Calculated properties

Compound & Space group & Functional & Distance to the convex hull [meV/atom] & Cohesive energy per atom [eV atom⁻¹] & DOS at E$_{F}$ [per eV per atom] & Bare Sommerfeld coefficient [mJ/(mol K²)] & ρ$_{calc}$ [g/cm³] & SOC-corrected formation energy [eV atom⁻¹] & measured \\
\hline
V2Rh5Pt & Amm2 & DFT-r2SCAN & 0.0 & 5.73 & 0.58 & 11.04 & 12.39 & -0.452 & - \\
Ir3Ge7-type molybdenum antimonide (Mo3Sb7) & - & DFT-r2SCAN & 1 & 3.47 & 0.90 & 21.2 & 8.51 & 0.003 & Sommerfeld coefficient = 31.8 mJ/(mol K²) (in the slightly tetragonal phase below 53 K, from 2.8 to 7.7 K, by heat capacity, on a single crystal) \\